DFT results

Substitutional Nb on the Mo site in Mo2TaVO10 in P4mm (1 in 4) was studied in DFT (PBEsol), where its density of states within about 0.4 eV of the Fermi level equals 0.216 states/eV per atom, its spin polarisation near the Fermi level equals 0.90 %, its net spin moment of the cell equals 1.567 μB and its largest spin moment on one atom equals 0.503 μB.
Within DFT (r2SCAN), SnSc3B in Pm-3m is found to have an absorption of a small sphere in water (400 to 700 nm) of 12 μm²/μm³ and an absorption of a small sphere in water (700 to 1350 nm) of 3.8 μm²/μm³.
ordered Ba0.25Sr0.75S in P4/mmm was studied in hybrid DFT (HSE06), where its calculated band gap equals 3.27 eV.
Experimentally, WBaO4 (I41/a) has a bulk modulus of 52 GPa (scheelite, 300 K, powder x-ray diffraction under pressure). Within RPBE, scheelite-type WBaO4 in I41/a is found to have a bulk modulus of 46 GPa.
Within HSE06+SOC, electrons in the conduction band of V2Bi4O11 in Cm is found to have a Seebeck coefficient at 300 K (doping 1e+18 per cm³) of -561 μV/K, a Seebeck coefficient at 300 K (doping 1e+19 per cm³) of -365 μV/K, a Seebeck coefficient at 300 K (doping 1e+20 per cm³) of -185 μV/K and a Seebeck coefficient at 300 K (doping 1e+21 per cm³) of -54 μV/K.
Within DFT (r2SCAN), the (0 0 1) face of Al3PdFe2 in P4/mmm (Pd-terminated, with Al beneath) is found to have a work function of 4.47 eV.
Pd4Rh2La2B in P4/mmm was studied in DFT (r2SCAN), where its volume equals 16.9 Å³ per atom.
Within DFT (r2SCAN), the (0 0 1) face of TiZr2Mg in P4/mmm (Zr-terminated, with Ti beneath and, on the other side, Mg-terminated, with Zr beneath) is found to have a mean surface energy of 1.26 J/m² and a mean tensile surface stress averaged over directions of -0.3 N/m.
Within DFT (r2SCAN), Hg3ZnSTe3 in R3m is found to have an energy of formation of -0.25 eV per atom.
A vacant N site in Y3ONS2 in C2/m was studied in DD-RSH-CAM (remark: further charges may be stable), where its transition level above valence band (+3/+2) equals 1.58 eV, its transition level below conduction band (+3/+2) equals 2.22 eV, its transition level above valence band (+2/+1) equals 2.40 eV and its transition level below conduction band (+2/+1) equals 1.41 eV.
Mg2GeS4 in Pnma was studied in DFT (r2SCAN), where its energy of formation equals -1.17 eV per atom.
A Fe interstitial in a-Si33.33O66.67 (at.%) (mean over sites) was studied in hybrid DFT (HSE06) (remark: this method failed its lab check; a learned potential made the glass; HSE06 spreads holes too much in silica), where its effective correlation energy U (charge +1) equals 1.51 eV.
GaCo5Mn6 in Cmmm was studied in DFT (r2SCAN), where its gain of the unstrained order over the lowest collinear one equals 0.0 meV per magnetic atom.
Ga2Cs3F9 in P63/mmc was studied in DFT (r2SCAN), where its static permittivity equals 6.5.
Within DFT (r2SCAN), GaSr2AsN in P21/m is found to have a volume of 23.2 Å³ per atom.
Within DFT (r2SCAN), Ta2Ca4O9 in P21/c (at 600 K) is found to have a frequency below which heat is carried (50%) of 53 cm-1 and a frequency below which heat is carried (90%) of 243 cm-1.
Os3Y5 in P4/ncc was studied in DFT (r2SCAN), where its net moment equals 0.00 μB per atom.
Substitutional Be on the B site in B2AsP in P-4m2 (in the growth that favours it most) was studied in r2SCAN with HSE06 band edges, where its formation energy with Fermi level in mid gap equals 0.85 eV.
ScBaSb in P4/nmm was studied in r2SCAN+rVV10, where its states at the Fermi level equals 0.57 per eV per atom.
ZrOF2 in Pca21 was studied in r2SCAN+rVV10, where its hole density of states mass equals 4.5 m_e, its effective density of valence states at 300 K equals 2.4e+20 per cm³ and its distance to the next valence band equals 0.05 eV.
PtNiO4 in Cmmm (at 300 K) was studied in r2SCAN+U, where its frequency below which heat is carried in 100 nm grains (50%) equals 131 cm-1 and its frequency below which heat is carried in 100 nm grains (90%) equals 259 cm-1.
FeCo2GeO6 in R3 was studied in r2SCAN+U, where its nearest neighbours (Ge–O) equals 1.87 Å, its nearest neighbours (Co–O) equals 1.91 Å and its nearest neighbours (Fe–O) equals 1.94 Å.
Within hybrid DFT (HSE06), the random-alloy phase of MgSe0.111S0.889 in F-43m is found to have a calculated band gap with spin-orbit coupling of 4.28 eV, a calculated gap bowing of 1.35 eV and a bowing with spin-orbit coupling of 1.58 eV.
Within DFT (r2SCAN), PtFe7N2 in Fm-3m is found to have a mean Bader basin volume (Fe) of 10.7 Å³, a mean Bader basin volume (Pt) of 19.9 Å³ and a mean Bader basin volume (N) of 8.4 Å³.
URb2O2S2 in C2/m was studied in r2SCAN+rVV10 shifted to the HSE06 gap, where its refractive index at 589 nm (at 18° from a) equals 1.95, its refractive index at 589 nm (at 12° from c) equals 2.16 and its refractive index at 589 nm (along b) equals 2.47.
Within r2SCAN+rVV10, Fm-3m MgSe(100) on Pm-3m Ca3SnO(110) is found to have a work of separation of 0.699 J/m², a shortest distance across of 2.76 Å and an interface dipole of 0.328 eV.
Within DFT (r2SCAN), AuCuSe3S in P21/m is found to have an electron mass (at 5° from c) of 0.17 m_e, an electron mass (at 5° from the normal to the bc plane) of 0.77 m_e and an electron mass (along b) of 2.1 m_e.
Substitutional Al on the Si site in ZnCuAgSiTe4 in I-4 (in the growth that favours it most) was studied in r2SCAN+rVV10 with HSE06 band edges, where its formation energy with Fermi level at valence band top (charge 0) equals 0.46 eV and its formation energy with Fermi level at valence band top (charge -1) equals 0.50 eV.
Ba5O6H2 in P-3m1 was studied in r2SCAN+rVV10, where its nearest neighbours (O–H) equals 0.96 Å and its nearest neighbours (Ba–O) equals 2.65 Å.
Within r2SCAN+rVV10 shifted to the HSE06 gap, Fe2RaSe3 in Pm is found to have a calculated onset above band gap of 0.08 eV, an onset of direct absorption at 10 per μm of 2.15 eV, a direct absorption at 589 nm of 2.0 per μm and an efficiency of an ideal solar cell 0.5 μm thick by direct absorption of 20.0 %.
AgAuAl2Te4 in I-4 was studied in r2SCAN+rVV10 and r2SCAN, where its strongest infrared line equals 312 cm-1, its strongest infrared line's intensity equals 714 km/mol, its total infrared intensity equals 1735 km/mol and its highest polar longitudinal frequency equals 328 cm-1.
Within DFT (r2SCAN), AgCdInS3 in I-42d is found to have an energy of formation of -0.65 eV per atom.